KSrTaO4 in I4mm / a learned potential, harmonic, at constant volume, on a structure that the potential relaxed and DFT didn't / harmonic heat capacity at 298 K by a learned potential 142.8 J/(mol K)
KBiS$_2$ in R-3m / PET-OMAD-S (machine-learned potential) / lowest optical phonon at the zone centre (negative if imaginary) 73.49 cm⁻¹ / mean linear thermal expansion coefficient at 300 K 21.26 10⁻⁶/K / thermal expansion coefficient across the c axis at 300 K 22.19 10⁻⁶/K / thermal expansion coefficient along the c axis at 300 K 19.39 10⁻⁶/K / mean Grüneisen parameter at 300 K 1.697 / heat capacity at constant pressure at 300 K 98.56 J/(mol K)
chalcopyrite AgAlS$_2$ / PET-OMAD-S (machine-learned potential) / mean linear thermal expansion coefficient at 300 K 3.669 10⁻⁶/K / mean Grüneisen parameter at 300 K 0.444 / heat capacity at constant pressure at 300 K 88.12 J/(mol K) / entropy at 298.15 K 126.32 J/(mol K)
Rb$_2$NiF$_6$ in Fm-3m / PBEsol, harmonic / ratio of the lowest phonon gap's upper edge to its lower (1 if there is no gap) by PBEsol 1.85 / zero-point energy by PBEsol 48.2 meV per atom / vibrational entropy at 298 K by PBEsol 272.7 J/(mol K) / harmonic heat capacity at 298 K by PBEsol 189.0 J/(mol K) / frequency of the octahedra's tilt by PBEsol (negative if imaginary) 81 cm⁻¹
YbAg$_2$Si$_2$ in I4/mmm / PBEsol, quasi-harmonic to first order, at constant pressure, with the electrons' part, if any / heat capacity at constant pressure at 300 K by PBEsol 121.0 J/(mol K)
LiTi$_2$O$_4$ spinel / PBEsol+DMFT at 600 K / magnetic ions' share of the states at the poorer edge of the gap by DMFT, taken as 0 if there is no gap or a wide band sets it 0.0 % / electronic heat capacity coefficient by DMFT 13.3 mJ/(mol K²) [experiment: Sommerfeld coefficient 19.18 mJ/(mol K²) (from 8 to 20 K, from the heat capacity, on a polycrystal)]
SiC in P3m1 / PBEsol / entropy at 298.15 K 16.676 J/(mol K) [experiment: SiC (phase not stated): standard entropy 3.95 cal/(mol K) (298 K)]
AgCuSe in P2$_1$2$_1$2$_1$ / PBEsol, harmonic / zero-point energy by PBEsol 22.4 meV per atom / vibrational entropy at 298 K by PBEsol 129.3 J/(mol K)
Yb$_2$Sn in P6$_3$/mmc / PBEsol, quasi-harmonic to first order, at constant pressure, with the electrons' part, if any / heat capacity at constant pressure at 300 K by PBEsol 78.0 J/(mol K)
BaPa$_2$O$_6$ in P4/mmm / PBEsol, harmonic / zero-point energy by PBEsol 47.6 meV per atom / vibrational entropy at 298 K by PBEsol 244.8 J/(mol K) / harmonic heat capacity at 298 K by PBEsol 192.6 J/(mol K)
Ti7Ni16Si6 in Fm-3m, element: Ni / PBEsol, harmonic / ratio of the lowest phonon gap's upper edge to its lower (1 if there is no gap) by PBEsol 1.05 / zero-point energy by PBEsol 44.1 meV per atom / vibrational entropy at 298 K by PBEsol 725 J/(mol K) / harmonic heat capacity at 298 K by PBEsol 641 J/(mol K) / mean frequency of Ni's vibrations by PBEsol 210 cm⁻¹ / root-mean-square displacement of Ni along one axis at 298 K by PBEsol 0.067 Å
B3 ZnO, at a pressure of 6 GPa / PET-OMAD-S (machine-learned potential) / mean linear thermal expansion coefficient at 300 K 1.108 10⁻⁶/K / mean Grüneisen parameter at 300 K 0.195 / heat capacity at constant pressure at 300 K 39.50 J/(mol K) / entropy at 298.15 K 45.22 J/(mol K) [experiment: ZnO (P63mc) at ambient pressure: linear thermal expansion coefficient 3 10⁻⁶/K (ceramic, 298 K, 0.5% porosity), Grüneisen parameter 0.66 (298 K), standard entropy 43.51 J/(mol K) (298 K); ZnO (zincite, P63mc) at ambient pressure: heat capacity 40.25 J/(mol K) (298 K)]
δ-WN in P-6m2 / PBEsol / lowest optical phonon at the zone centre (negative if imaginary) 475.6 cm⁻¹ / mean linear thermal expansion coefficient at 300 K 7.788 10⁻⁶/K / thermal expansion coefficient across the c axis at 300 K 5.621 10⁻⁶/K / thermal expansion coefficient along the c axis at 300 K 12.12 10⁻⁶/K / mean Grüneisen parameter at 300 K 2.769 / heat capacity at constant pressure at 300 K 42.58 J/(mol K)
matlockite-type BaFCl in P4/nmm, at 3 GPa / PBEsol / lowest optical phonon at the zone centre (negative if imaginary) 82.78 cm⁻¹ / mean linear thermal expansion coefficient at 300 K 15.96 10⁻⁶/K / thermal expansion coefficient across the c axis at 300 K 19.07 10⁻⁶/K / thermal expansion coefficient along the c axis at 300 K 9.741 10⁻⁶/K / mean Grüneisen parameter at 300 K 1.654 / heat capacity at constant pressure at 300 K 71.85 J/(mol K)
ScAlN2 in R3m / PBEsol / entropy at 298.15 K 54.28 J/(mol K)
LaRu$_2$Si$_2$ in I4/mmm / a learned potential, quasi-harmonic to first order, at constant pressure, on a structure that the potential relaxed and DFT didn't / heat capacity at constant pressure at 300 K by a learned potential 111.5 J/(mol K)
LiNi$_2$Ga$_3$ in P-3m1 / PBEsol, quasi-harmonic to first order, at constant pressure, with the electrons' part, if any / heat capacity at constant pressure at 300 K by PBEsol 142.8 J/(mol K)
SrCu$_4$P$_3$ in P4/mmm / a learned potential, harmonic, on a structure that the potential relaxed and DFT didn't / ratio of the lowest phonon gap's upper edge to its lower (1 if there is no gap) by a learned potential 1.12 / zero-point energy by a learned potential 33.6 meV per atom / vibrational entropy at 298 K by a learned potential 262.4 J/(mol K)
TlLaO2 in R-3m / PBEsol, harmonic / ratio of the lowest phonon gap's upper edge to its lower (1 if there is no gap) by PBEsol 1 / zero-point energy by PBEsol 37.4 meV per atom / vibrational entropy at 298 K by PBEsol 138.0 J/(mol K)
Cs$_2$W$_3$O$_9$(TeO$_3$) in P6$_3$, element: Te / r2SCAN, harmonic, at constant volume / harmonic heat capacity at 298 K by r2SCAN 344 J/(mol K)
Ac$_3$SbSe$_3$ in R3c / PBEsol, harmonic, at constant volume / harmonic heat capacity at 298 K by PBEsol 170.8 J/(mol K)
Ge5Si in I-4m2 / PET-OMAD-S (machine-learned potential) / lowest optical phonon at the zone centre (negative if imaginary) 74.73 cm⁻¹ / mean linear thermal expansion coefficient at 300 K 5.465 10⁻⁶/K / mean Grüneisen parameter at 300 K 0.665 / heat capacity at constant pressure at 300 K 136.50 J/(mol K) / entropy at 298.15 K 182.52 J/(mol K)
CaAl$_2$Si$_2$ in P-3m1 / PET-OMAD-S (machine-learned potential) / lowest optical phonon at the zone centre (negative if imaginary) 120.2 cm⁻¹ / mean linear thermal expansion coefficient at 300 K 8.005 10⁻⁶/K / thermal expansion coefficient across the c axis at 300 K 8.279 10⁻⁶/K / thermal expansion coefficient along the c axis at 300 K 7.457 10⁻⁶/K / mean Grüneisen parameter at 300 K 0.767 / heat capacity at constant pressure at 300 K 111.05 J/(mol K)
HgS in P6$_3$mc / PBEsol / lowest optical phonon at the zone centre (negative if imaginary) 22.44 cm⁻¹ / mean linear thermal expansion coefficient at 300 K 2.645 10⁻⁶/K / thermal expansion coefficient across the c axis at 300 K 1.663 10⁻⁶/K / thermal expansion coefficient along the c axis at 300 K 4.611 10⁻⁶/K / mean Grüneisen parameter at 300 K 0.311 / heat capacity at constant pressure at 300 K 47.02 J/(mol K) [experiment: HgS (P3121): linear thermal expansion coefficient 18.1 10⁻⁶/K (in the basal plane, 293 to 473 K), linear thermal expansion coefficient 18.8 10⁻⁶/K (along c, 293 to 473 K); HgS (phase not stated): heat capacity 48.8 J/(mol K) (298 K); HgS (zincblende, F-43m): linear thermal expansion coefficient 7.7 10⁻⁶/K (300 K)]
ScPtAl in P-62m / r2SCAN, harmonic, at constant volume / harmonic heat capacity at 298 K by r2SCAN 69.3 J/(mol K)
ZrGe in Cmcm, element: Ge / r2SCAN, harmonic, at constant volume / harmonic heat capacity at 298 K by r2SCAN 46.8 J/(mol K)
rocksalt NaBr, at a pressure of 2 GPa / PET-OMAD-S (machine-learned potential) / mean linear thermal expansion coefficient at 300 K 29.77 10⁻⁶/K / mean Grüneisen parameter at 300 K 1.645 / heat capacity at constant pressure at 300 K 50.32 J/(mol K) / entropy at 298.15 K 80.68 J/(mol K) [experiment: NaBr (Fm-3m) at ambient pressure: standard entropy 20 cal/(mol K) (298 K); NaBr (NaCl structure, Fm-3m) at ambient pressure: Grüneisen parameter 1.55 (high-temperature limit); NaBr (cubic, Fm-3m) at ambient pressure: linear thermal expansion coefficient 41.8 10⁻⁶/K (single crystal), heat capacity 51.92 J/(mol K) (single crystal)]
RbNaZrF$_6$ in P4/nmm / PET-MAD, harmonic (on a structure that the potential relaxed and DFT didn't) / ratio of the lowest phonon gap's upper edge to its lower (1 if there is no gap) by a learned potential 1.05 / zero-point energy by a learned potential 42.4 meV per atom / vibrational entropy at 298 K by a learned potential 276.3 J/(mol K) / harmonic heat capacity at 298 K by a learned potential 197.1 J/(mol K)
rocksalt YS in Fm-3m / PBEsol / mean linear thermal expansion coefficient at 300 K 11.07 10⁻⁶/K / mean Grüneisen parameter at 300 K 1.842 / heat capacity at constant pressure at 300 K 46.94 J/(mol K) / entropy at 298.15 K 59.20 J/(mol K)
ScThS$_3$ in Cmcm / PBEsol, harmonic / ratio of the lowest phonon gap's upper edge to its lower (1 if there is no gap) by PBEsol 1.05 / zero-point energy by PBEsol 38.0 meV per atom / vibrational entropy at 298 K by PBEsol 148.5 J/(mol K) / harmonic heat capacity at 298 K by PBEsol 113.5 J/(mol K)
Ge$_5$C$_3$ in P-43m / PBEsol / mean linear thermal expansion coefficient at 300 K 5.057 10⁻⁶/K / mean Grüneisen parameter at 300 K 0.912 / heat capacity at constant pressure at 300 K 154.40 J/(mol K) / entropy at 298.15 K 156.88 J/(mol K)
Ba$_2$BiF in Cmcm / PET-MAD, harmonic (on a structure that the potential relaxed and DFT didn't) / ratio of the lowest phonon gap's upper edge to its lower (1 if there is no gap) by a learned potential 1.22 / zero-point energy by a learned potential 20.8 meV per atom / vibrational entropy at 298 K by a learned potential 181.2 J/(mol K) / harmonic heat capacity at 298 K by a learned potential 96.4 J/(mol K)